In the gas phase, palladium (Pd) has an electron affinity of 0.56 eV as a free atom. For silver (Ag), the electron affinity is 1.30 eV. Cadmium (Cd) has no positive electron affinity: its atomic anion is unbound. What is the electron affinity of indium (In)? It is 0.38 eV. In the gas phase, tin (Sn) has an electron affinity of 1.11 eV as a free atom. In the gas phase, antimony (Sb) has an electron affinity of 1.05 eV as a free atom.